In8RhY2 (P4/mmm)
functional: r²SCAN
EFG Vzz (Y): -0.31 ×10²¹ V/m²
ηQ(Y): 0.00

Al7P3As2Sb2 (R3m)
functional: PET-OMat-S (machine-learned potential)
lowest optical phonon frequency at Γ (imaginary shown as negative): 35.82 cm-1
mean κ_lat (T = 300 K): 19.09 W m-1 K-1
κph(300 K) perpendicular to the c axis: 23.43 W m-1 K-1
c-axis phonon thermal conductivity κph at T = 300 K: 10.39 W m-1 K-1
lattice thermal conductivity (κxx + κyy + κzz)/3 at 300 K with one isotope per element: 19.19 W m-1 K-1

Y2SrSi3O10 (P-1), Zr_Y defect, 2i site at (0.34, 0.24, 0.69)
functional: DD-RSH-CAM
E(1+/0) - E_VBM: 6.80 eV
E_CBM - E(1+/0): 2.05 eV
E(2−/3−) - E_VBM: 8.80 eV
E_CBM - E(2−/3−): 0.05 eV

LaPd4Pt2 (I4/mmm)
functional: r²SCAN
interband ε2 at 0.5 eV: 69
interband ε2 at 0.75 eV: 38
interband ε2 at 1 eV: 24
interband ε2 at 1.25 eV: 24
interband ε2 at 1.5 eV: 22
interband ε2 at 2 eV: 18

Sr2CaMoO6 (P21/c)
functional: r²SCAN
computed energy gap: 2.77 eV
observed: optical gap = 2.7 eV (at room temperature, from the onset of optical absorption)

ZnSb2 (P4_32_12), Al_Zn defect, 1 out of 8
functional: vdW-DF2
remark: doubtful
computed widest gap in the density of states around EF: 0.293 eV

PtIrScZn (F-43m)
functional: HSE
heat of formation: -0.94 eV/atom

MnCs3H5 (I4/mcm)
functional: r²SCAN
pressure coefficient dω/dp of the highest optical phonon: 42.7 cm-1/GPa
Grüneisen parameter of the highest-frequency mode: 0.39
minimum phonon Gruneisen parameter with a low-frequency cutoff of 50 cm-1: 0.16
K0: 12 GPa

Ni12Ca2P7 (P-6)
functional: r²SCAN
superconducting gap Δ: 0.21 meV
spread in the pairing gap Δ: 23 %
London penetration depth λL: 96 nm
superconducting coherence length: 130 nm
γ (with electron-phonon mass enhancement): 53 mJ/(K² mol of formula units)
spin-summed density of states at the Fermi energy: 0.71 per eV per atom

Ca2H3Br (P-3m1)
functional: r2SCAN shifted to the HSE06 gap
long-wavelength refractive index: 2.07
clamped-ion dielectric permittivity ε(∞): 4.30
n at 589 nm: 2.19
long-wavelength Δn: 0.097
birefringence (λ = 589 nm): 0.165
direct-transition absorption onset at α = 1 × 10⁴ cm⁻¹: 2.85 eV

GaYTl2Cl6 (R-3)
functional: r2SCAN+rVV10
EFG Vzz (Tl): 6.43 ×10²¹ V/m²
ηQ(Tl): 0.00
EFG Vzz (Y): 0.61 ×10²¹ V/m²
ηQ(Y): 0.00
EFG Vzz (Ga): 1.56 ×10²¹ V/m²
ηQ(Ga): 0.00

ZnNbTa (Cmme)
functional: r²SCAN
bare Drude plasma energy: 5.58 eV
smallest eigenvalue of the unscreened plasma frequency tensor: 3.79 eV
energy of the lowest plasmon mode: 20.04 eV
localised surface plasmon Q factor (−ε1/ε2) for 633 nm light: 0.28
solar energy absorption of an opaque layer: 33 %
T_vis of a 10 nm film: 21 %

D03-ordered CoFe3
functional: r²SCAN
G-modulus: 100 GPa
Young's modulus: 258 GPa

AuLiF4 (C2/c), Au_Li defect
functional: r2SCAN with HSE06 band edges
remark: further charges may be stable
zero-phonon transition energy for electron capture by the q = +1 defect: 2.26 eV
dFC (electron capture, initial charge state +1): 0.73 eV
average phonon energy ⟨ħω⟩ for electron trapping at a defect of charge +1: 43 meV
classical NMP barrier (e⁻ capture, initial charge state +1): 0.80 eV
peak emission energy Eem for electron capture at charge +1 (if radiative): 1.53 eV
300 K emission peak width (FWHM) for capture of a CBM electron by the +1 charge state: 0.50 eV

Sr2OCN2 (R-3m), electrons
functional: r2SCAN with spin–orbit coupling
thermoelectric power (TEP) at 900 K with doping of 1e+18 per cubic centimetre: -737 uV/K
thermoelectric power (TEP) at 900 K with doping of 1e+19 per cubic centimetre: -539 uV/K
thermoelectric power (TEP) at 900 K with doping of 1e+20 per cubic centimetre: -342 uV/K
thermoelectric power (TEP) at 900 K with doping of 1e+21 per cubic centimetre: -159 uV/K

CrMnS4 (C2/m)
functional: r2SCAN+rVV10
E_exf: 25.4 meV Å⁻²
exfoliation energy per atom: 84 meV atom⁻¹
exfoliation energy relative to a lower-energy bulk stacking: 25.8 meV Å⁻²
Fermi-level DOS of the isolated layer: 0.38 per eV per atom
Φ_monolayer: 6.36 eV

zinc-blende AlAs (F-43m), at 300 K
functional: r²SCAN
median free path of the heat carriers: 410 nm
median speed of heat-carrying phonons: 3.2 km s⁻¹
median lifetime of heat-carrying phonons: 100 ps

CaCrB3O7 (Cmme), at 300 K
functional: r2SCAN+U
3rd-order/2nd-order force ratio in percent for thermal displacements with classical statistics: 11
four-phonon percentage of the total scattering rate of heat-carrying phonons: 11
100 × κC/(κP + κC): 6

Cd2CaRb2S4 (C2/m)
functional: r2SCAN+rVV10 shifted to the HSE06 gap
direct-transition absorption onset at α = 1 × 10⁴ cm⁻¹: 3.02 eV
computed optical absorption onset relative to Eg: 0.19 eV
direct-transition absorption onset at α = 10 × 10⁴ cm⁻¹: 4.20 eV
589 nm absorption coefficient due to k-conserving transitions: 0.00 per μm
photovoltaic efficiency limit of a 0.5 μm film from direct optical transitions: 4.8 %

Y2O3, Al migration by the interstitial mechanism, bixbyite, charge +3
functional: HSE
remark: this method missed its lab check
migration energy Em for 3D transport: 2.02 eV

HfMgK2Te4 (I-42m)
functional: GGA-PBEsol
directionally averaged hole effective mass (harmonic mean): 0.791 m_0
modulus of rigidity (Hill average): 10.57 GPa
Young's modulus E in the Hill approximation: 26.87 GPa
elastic constant C11: 31.26 GPa
elastic constant C12: 10.25 GPa

finnemanite (Pb5As3O9Cl)
functional: r2SCAN shifted to the HSE06 gap
refractive index for 589 nm light polarised normal to the c axis: 2.26
refractive index nc at 589 nm: 2.28
observed: refractive index = 2.295 (finnemanite, single crystal, at 589 nm, in the basal plane), refractive index = 2.3449 (finnemanite, single crystal, at 486 nm, along c)

Al3Ir2La (P6/mmm)
functional: r²SCAN
perceptual lightness L*: 73
CIELAB a*: 3
b* value: 6
C* (CIELAB color): 7

Ca3Al2Si2 (Immm)
functional: r²SCAN
perceptual lightness L*: 72
CIELAB a*: -1
b* value: 0.00
C* (CIELAB color): 1